Measured properties

C12H14MnN4O14 (P-1, Z = 1, 297 K, diffraction) by measurement -> conventional cell volume 449.4 Å³, or 9.99 Å³ per atom
Ge (diamond, Fd-3m, 8 atoms per cell) by measurement -> conventional cell volume 181 Å³, or 22.63 Å³ per atom
Mn3V2O8 (Cmce, 52 atoms per cell, 153 K, diffraction) by measurement -> conventional cell volume 622.1 Å³, or 11.96 Å³ per atom
Mg17Eu2 (Ni17Th2 type, P63/mmc, Z = 2) by measurement -> conventional cell volume 984.4 Å³, or 25.91 Å³ per atom
SnH10Br4O5 (C2/c, Z = 4, 100 K, diffraction) by measurement -> conventional cell volume 1104 Å³, or 13.80 Å³ per atom
PrNi2B2C (I4/mmm, Z = 2, diffraction) by measurement -> conventional cell volume 138.3 Å³, or 11.52 Å³ per atom
GdCo3 (PuNi3 type, R-3m, hexagonal axes, 36 atoms per cell, powder, Debye-Scherrer X-ray diffraction) by measurement -> conventional cell volume 537 Å³, or 14.92 Å³ per atom
W2FeB2 (ordered U3Si2 type, high-temperature form, P4/mbm, 10 atoms per cell, X-ray powder diffraction) by measurement -> conventional cell volume 102.4 Å³, or 10.24 Å³ per atom
Sr(MnSb)2 (P-3m1, 5 atoms per cell, single crystal, 120 K, single-crystal XRD) by measurement -> conventional cell volume 140.4 Å³, or 28.09 Å³ per atom
ZnMo6Se8 (Chevrel phase, rhombohedral, R-3, 45 atoms per cell, hexagonal axes) by measurement -> conventional cell volume 909.8 Å³, or 20.22 Å³ per atom
BaTiO3 (tetragonal perovskite, P4mm, Z = 1) by measurement -> conventional cell volume 64.16 Å³, or 12.83 Å³ per atom
C12H24Br2N6S3Zn (R3, hexagonal axes, Z = 3, 296 K, diffraction) by measurement -> conventional cell volume 1622 Å³, or 11.27 Å³ per atom
CH3O2N4 (P-1, Z = 4, 150 K, diffraction) by measurement -> conventional cell volume 412.8 Å³, or 10.32 Å³ per atom
K2SeO4 (Pnma, 28 atoms per cell, diffraction) by measurement -> conventional cell volume 481.3 Å³, or 17.19 Å³ per atom
Al4Cu9 (cubic P, P-43m, Z = 4) by measurement -> conventional cell volume 659.4 Å³, or 12.68 Å³ per atom
C14H7ClN2 (P-1, Z = 2, 274 K, diffraction) by measurement -> conventional cell volume 537.3 Å³, or 11.19 Å³ per atom